Crystal & Space group & System & Functional & Remark & Result & lab value \\
\hline
shandite-type Ni3Sn2S2 & R-3m & - & GGA-PBEsol & - & phonon resistivity ρph perpendicular to c at T = 300 K 34.60 μΩ cm; phonon contribution to the c-axis resistivity at 300 K 80.19 μΩ cm; e-ph coupling constant 0.399; electronic mean free path at T = 300 K 5.840 nm & resistivity = 40 μΩ cm (polycrystal, 98% dense, 300 K, Linseis LSR3-800) \\
AlB2-type magnesium diboride & P6/mmm, #191 & at a pressure of 20 GPa & GGA-PBEsol & doubtful & phonon resistivity ρph perpendicular to c at T = 300 K 3.945 μΩ cm; phonon contribution to the c-axis resistivity at 300 K 3.568 μΩ cm; e-ph coupling constant 0.486 & MgB2 (P6/mmm) at ambient pressure: resistivity = 14.4 μΩ cm (polycrystal, 300 K, fully dense, minor MgO, four-probe), resistivity = 9.6 μΩ cm (polycrystal, 300 K), electron–phonon coupling constant = 0.89 (polycrystal, 87.7% dense, by McMillan's formula, McMillan formula with Tc = 39 K) \\
trigonal Al2 C1 N1 Ti4 & P-3m1, #164 & - & GGA-PBEsol & - & phonon resistivity ρph perpendicular to c at T = 300 K 25.04 μΩ cm; phonon contribution to the c-axis resistivity at 300 K 49.22 μΩ cm; e-ph coupling constant 0.412; electronic mean free path at T = 300 K 7.625 nm & Ti2AlC0.5N0.5 (alloy, P63/mmc): resistivity = 36 μΩ cm (300 K) \\
tetragonal Ca1 P2 Ru2 & I4/mmm, #139 & - & GGA-PBEsol & - & phonon resistivity ρph perpendicular to c at T = 300 K 17.65 μΩ cm; phonon contribution to the c-axis resistivity at 300 K 12.30 μΩ cm; e-ph coupling constant 0.247; electronic mean free path at T = 300 K 11.76 nm & - \\
trigonal C2 Mo1 V1 & P-3m1, #164 & - & GGA-PBEsol & - & phonon resistivity ρph perpendicular to c at T = 300 K 34.06 μΩ cm; phonon contribution to the c-axis resistivity at 300 K 34.04 μΩ cm; e-ph coupling constant 0.830; electronic mean free path at T = 300 K 2.412 nm & - \\
shandite Rh3Sn2S2 & - & - & GGA-PBEsol & - & phonon resistivity ρph perpendicular to c at T = 300 K 180.3 μΩ cm; phonon contribution to the c-axis resistivity at 300 K 124.1 μΩ cm & - \\
tetragonal As1 Nb1 Si1 & P4/nmm, #129 & -2% biaxial strain parallel to (001) & GGA-PBEsol & doubtful & phonon resistivity ρph perpendicular to c at T = 300 K 26.57 μΩ cm; phonon contribution to the c-axis resistivity at 300 K 44.64 μΩ cm; e-ph coupling constant 0.153; electronic mean free path at T = 300 K 18.37 nm & unstrained As1 Nb1 Si1 (P4/nmm): resistivity = 410 μΩ cm (300 K) \\
Ag & Fm-3m & +1.5% biaxial strain in the (001) plane, other dimensions held & r2SCAN meta-GGA & - & phonon resistivity ρph perpendicular to c at T = 300 K 2.049 μΩ cm; phonon contribution to the c-axis resistivity at 300 K 2.039 μΩ cm; e-ph coupling constant 0.159; electronic mean free path at T = 300 K 43.53 nm & unstrained Ag (Fm-3m): resistivity = 1.6 μΩ cm (300 K), electron–phonon coupling constant = 0.1 (empirical, from tunnelling, Tc and specific heat) \\
tetragonal Ni1 Pd1 Si4 & P4/mmm, #123 & at the lattice parameters of CoNiSi4 & GGA-PBEsol & - & phonon resistivity ρph perpendicular to c at T = 300 K 21.53 μΩ cm; phonon contribution to the c-axis resistivity at 300 K 17.37 μΩ cm; e-ph coupling constant 0.424; electronic mean free path at T = 300 K 10.92 nm & - \\
MoP & P-6m2 & at 4 GPa & r2SCAN meta-GGA & - & phonon resistivity ρph perpendicular to c at T = 300 K 11.76 μΩ cm; phonon contribution to the c-axis resistivity at 300 K 8.558 μΩ cm; e-ph coupling constant 0.274; electronic mean free path at T = 300 K 11.23 nm & - \\
trigonal C3 Ta2 Zr1 & P-3m1, #164 & - & GGA-PBEsol & - & phonon resistivity ρph perpendicular to c at T = 300 K 17.62 μΩ cm; phonon contribution to the c-axis resistivity at 300 K 16.26 μΩ cm; e-ph coupling constant 0.582; electronic mean free path at T = 300 K 6.063 nm & - \\
PtCu & P-6m2 & on the lattice of AlCu & GGA-PBEsol & - & phonon resistivity ρph perpendicular to c at T = 300 K 4.047 μΩ cm; phonon contribution to the c-axis resistivity at 300 K 11.07 μΩ cm; e-ph coupling constant 0.185; electronic mean free path at T = 300 K 17.82 nm & - \\
tetragonal YNi2B2C (yttrium nickel borocarbide) & I4/mmm, #139 & -1% biaxial strain parallel to (001) & GGA-PBEsol & - & phonon resistivity ρph perpendicular to c at T = 300 K 29.98 μΩ cm; phonon contribution to the c-axis resistivity at 300 K 35.41 μΩ cm; e-ph coupling constant 0.670; electronic mean free path at T = 300 K 3.992 nm & unstrained YNi2B2C (I4/mmm): resistivity = 50 μΩ cm (polycrystal, 300 K, four-probe), resistivity = 36 μΩ cm (single crystal, 300 K) \\
δ′-niobium mononitride & - & +1.2% biaxial strain parallel to (0001) & GGA-PBEsol & - & phonon resistivity ρph perpendicular to c at T = 300 K 16.33 μΩ cm; phonon contribution to the c-axis resistivity at 300 K 13.13 μΩ cm; e-ph coupling constant 0.203; electronic mean free path at T = 300 K 14.28 nm & unstrained NbN (Fm-3m): electron–phonon coupling constant = 0.906 (by McMillan's formula); unstrained NbN (cubic, Fm-3m): resistivity = 58 μΩ cm; unstrained NbN (fcc, Fm-3m): resistivity = 78 μΩ cm \\
tetragonal Ag1 Cu2 Rh1 & P4/mmm, #123 & at the lattice parameters of NiAgCu2 & GGA-PBEsol & doubtful: the k-mesh, or the interpolation on it, may be too coarse & phonon resistivity ρph perpendicular to c at T = 300 K 7.838 μΩ cm; phonon contribution to the c-axis resistivity at 300 K 9.938 μΩ cm; e-ph coupling constant 0.326; electronic mean free path at T = 300 K 12.02 nm & - \\
Ta & Im-3m & -0.5% biaxial strain in the (001) plane & r2SCAN meta-GGA & - & phonon resistivity ρph perpendicular to c at T = 300 K 14.09 μΩ cm; phonon contribution to the c-axis resistivity at 300 K 14.37 μΩ cm; e-ph coupling constant 1.019; electronic mean free path at T = 300 K 3.389 nm & unstrained Ta (Im-3m): resistivity = 13.5 μΩ cm (bulk), electron–phonon coupling constant = 0.68 (tunnelling); unstrained Ta (bcc, Im-3m): resistivity = 12.4 μΩ cm (293 K) \\